DFT results

With HSE06, we obtain for AuNa₅O₂Se (P4/mmm) a theoretical E_g^dir of 3.04 eV, a theoretical energy gap including spin-orbit interaction of 2.67 eV and a theoretical direct gap E_g,dir with spin-orbit coupling included of 2.93 eV.
With r2SCAN+rVV10, we obtain for C₁₂H₈Cl₅NO (P1̄) a ΔE_hull of 266 meV per atom, a cohesive energy E_c of 4.80 eV atom⁻¹ and a density of 1.81 g/cm^3.
Calculations on Bi₂CaMnO₆ (R3) (T/K = 300) with r2SCAN+U yield a lattice thermal conductivity κ_L of an individual 100 nm crystallite along the a axis of 1.6 W m-1 K-1, a phonon thermal conductivity in the b direction inside one 100 nm grain of 1.6 W m-1 K-1 and a c-axis lattice thermal conductivity of a single 100 nm grain of 1.3 W m-1 K-1.
Calculations on a Co interstitial defect in Ag₂HgSe₄Si (I4̄2m) with the study of a defect (r2SCAN+rVV10, against HSE06's band edges) yield a formation energy of the defect with the Fermi level at mid-gap, under growth conditions that favour it of 0.96 eV and an energy to form the interstitial from its elemental reservoir at a mid-gap Fermi level of 0.66 eV.
Calculations on Co3InSnS2 (R-3m) with r2SCAN yield an EFG V_zz (Co) of 2.91 ×10²¹ V/m², a η of the EFG at Co of 0.15, a magnitude of C_Q(Co) of 29.5 MHz, a highest nuclear quadrupole resonance frequency of cobalt of 6.31 MHz, an EFG V_zz (In) of 25.0 ×10²¹ V/m² and a η of the EFG at In of 0.00.
With r2SCAN, we obtain for Al₃O₁₂Sc₂Y₃ (Ia3̄d) a density of 4.46 g/cm^3, an E_compound − E_competing phases of -14 meV per atom and a cohesive energy E_c of 6.97 eV atom⁻¹.
Calculations on As₆MnPd (C2/m) with r2SCAN yield a ⟨q_Bader⟩(Mn) of 0.77 e, a ⟨q_Bader⟩(Pd) of -0.11 e and a ⟨q_Bader⟩(As) of -0.11 e.
Calculations on holes in NaGaCr2O8 (C2/m) with r2SCAN+SOC yield a highest power factor normalised by the relaxation time at 300 K of 16 ×10¹⁰ W/(m K² s), a highest power factor normalised by the relaxation time at 600 K of 27 ×10¹⁰ W/(m K² s) and a highest power factor normalised by the relaxation time at 900 K of 33 ×10¹⁰ W/(m K² s).
With r2SCAN+rVV10, we obtain for BaKPS₄ (Pnma) an electron effective mass along the b axis of 0.59 m0, an effective mass of electrons along the crystallographic c axis of 0.82 m0 and an effective mass of electrons along the crystallographic a axis of 1.2 m0.
With r2SCAN+rVV10, we obtain for Cs2TlBiBr6 (P21/c) a ⟨q_Bader⟩(Cs) of 0.86 e, a ⟨q_Bader⟩(Tl) of 0.68 e, a ⟨q_Bader⟩(Bi) of 1.51 e and a ⟨q_Bader⟩(Br) of -0.65 e.
Calculations on BaSr2Sn6 (P6/mmm) with r2SCAN yield an unscreened Drude plasma frequency ħω_p of 4.26 eV, a minimum Drude plasma frequency over polarization directions of 3.23 eV, a lowest plasmon energy of 11.16 eV, a Q_LSP (−ε′/ε″) at 633 nm of 0.43, a percentage of solar radiation absorbed by an opaque slab of 43 % and a luminous transmittance of a 10 nm thick film of 31 %.
With r2SCAN, we obtain for Au₃In₄PtSr₂ (P4̄m2) a density of 9.56 g/cm^3.
With TM, we obtain for hexagonal B₂Ti a cell volume per atom of 8.4 Å³ per atom. In experiments on it, the volume is 8.55 Å³/atom (diffraction).
With r2SCAN+U, we obtain for MgMnO₆Y₂ (P2₁/c) a slope of E_g versus pressure of 30.8 meV/GPa, a theoretical dE_g/d ln V of -5.57 eV, a theoretical hydrostatic deformation potential of the lowest direct gap (dE/d ln V) of -4.18 eV, a relative change in magnetic moment per unit volumetric strain, (dM/M)/(dV/V) of 0.38 and an inverse volume compressibility of 181 GPa.
With r2SCAN with HSE06 band edges, we obtain for the Bi vacancy in Bi₂O₂Se₃Sr₂ (C2/m) (remark: further charges may be stable) a transition level ε(+1/−2) measured from the VBM of 0.51 eV, a transition level ε(+1/−2) measured down from the CBM of 1.18 eV, a transition level ε(−2/−3) measured from the VBM of 0.67 eV and a transition level ε(−2/−3) measured down from the CBM of 1.02 eV.
With r2SCAN+SOC, we obtain for alpha-AlF₆Na₃ a valence-band spin splitting of 0.00 meV, an α (VB spin splitting) of 0.00 eV Å, a spin splitting of the conduction band of 0.00 meV and a spin-splitting coefficient α_CB of 0.00 eV Å.
Calculations on AlBa₂InO₅ (0001) (P6₃/mmc) (top layer BaO, then Al, from the bulk band edges) with HSE06 yield a conduction band minimum below the vacuum level of 1.98 eV.
With r2SCAN+rVV10, we obtain for As₂Se₃ (C2/m) a theoretical VBM–CBM gap of 0.77 eV. Experiment gives As2Se3 (phase not stated) an optical gap of 1.78 eV (single crystal, 298 K, photon energy where absorption coefficient is 100 cm-1).
Calculations on Al₄AuSr (Cmcm) with r2SCAN (remark: metallic, and in good metals electrons carry most of the heat) yield a Pugh's ratio B/G of 1.48, a v_l of 5.07 km/s, a transverse speed of sound of 3.02 km/s, a mean sound speed of 3.34 km/s, a θ_D of 365 K and a minimum lattice thermal conductivity κ_min of 0.83 W m-1 K-1.
With r2SCAN, we obtain for Ba₃Lu₂O₉W (P3̄m1) a ΔE_hull of 0.0 meV per atom, a cohesive energy E_c of 6.51 eV atom⁻¹, a density of 8.05 g/cm^3 and a spin-orbit-corrected formation energy per atom of -3.285 eV atom⁻¹.
Calculations on RbLiTlBi (R3m) with r2SCAN yield a band gap E_g neglecting spin-orbit coupling (r2SCAN) of 0.41 eV.
Calculations on N on the O site in K-phase NO₂SiY (C2/c) (at (0.16, 0.48, 0.7), Wyckoff 8f, defect E_form minimized over allowed chemical potentials) with r2SCAN with HSE06 band edges (remark: By its imaginary polar vibration the perfect crystal would distort at 0 K, and these numbers are for the undistorted form) yield a formation energy at the VBM for charge state -1 of 3.65 eV.
Calculations on Ge₂Mo₃SiTi₃ (P6̄2m) (uniaxial strain ∥ [0001]: -1%) with HSE06 yield a lowest zone-center optical phonon frequency (negative if imaginary) of 127.9 cm⁻¹.
With r2SCAN+rVV10, we obtain for V(111) (Im3̄m) grown on Ti₅Si₃(0001) (P6₃/mcm), fit 2 an ideal work of separation (W_sep) of 4.87 J m-2, a minimum atom–atom distance between film and substrate of 2.43 Å and an interfacial contact potential of -0.501 eV.